{"compound": "tetragonal CuTiF6", "space_group": "No. 123", "method": "r²SCAN", "calculated band gap [eV]": 0.0}
{"compound": "cubic K2SiF6", "space_group": "No. 225", "system": "at 6 GPa", "method": "HSE06@PBE", "calculated band gap [eV]": 10.8, "measured": "K2SiF6 (Fm-3m) at ambient pressure: optical gap = 9.6 eV (powder, 7.3 K, exciton peak in synchrotron VUV luminescence excitation spectrum)"}
{"compound": "cristobalite-like BPO4", "system": "at 4 GPa", "method": "rVV10", "calculated band gap [eV]": 7.2}
{"compound": "rhombohedral Rb2AcUSe4", "space_group": "No. 166", "method": "PBE", "calculated band gap [eV]": 0.0}
{"compound": "trigonal ordered MoS0.25Se1.75", "space_group": "No. 156", "system": "(0001) in-plane biaxial strain of +1.6%, no out-of-plane cell relaxation", "method": "PBE+D3(BJ)", "calculated band gap [eV]": 0.5}
{"compound": "In2AlP3", "space_group": "I-4m2", "method": "r2SCAN+D3(BJ)", "calculated band gap [eV]": 1.9}
{"compound": "RbPbI2Br", "space_group": "Pmmm", "method": "PBE0@PBE", "calculated band gap [eV]": 3.5}
{"compound": "cubic Cs2NaAsBr6", "space_group": "No. 225", "method": "DD-RSH-CAM with spin-orbit coupling", "calculated band gap [eV]": 4.2}
{"compound": "rhombohedral LiNO3", "space_group": "No. 167", "method": "HSE06@PBE", "calculated band gap [eV]": 5.2}
{"compound": "tetragonal BaLaSbO", "space_group": "No. 129", "method": "HSE06", "calculated band gap [eV]": 0.0}
{"compound": "orthorhombic AlB7N8", "space_group": "No. 35", "system": "-1% uniaxial deformation along [100]", "method": "HSE06@PBE", "calculated band gap [eV]": 5.4}
{"compound": "hexagonal LiBC", "space_group": "No. 194", "system": "+1% strain along the [1-100] axis, no transverse cell relaxation", "method": "PBEsol", "calculated band gap [eV]": 0.8}
{"compound": "C14 Laves phase TiCr2", "method": "r²SCAN", "calculated band gap [eV]": 0.0}
{"compound": "defect chalcopyrite CdGa2S4", "space_group": "I-4", "method": "r²SCAN", "calculated band gap [eV]": 2.8, "measured": "band gap = 3.44 eV (298 K, direct; nature of gap disputed, absorption)"}
{"compound": "cubic K2TiWO6", "space_group": "No. 225", "method": "HSE06", "calculated band gap [eV]": 2.6}
{"compound": "monoclinic Ba2GeSe4", "space_group": "No. 11", "method": "HSE06", "calculated band gap [eV]": 2.4}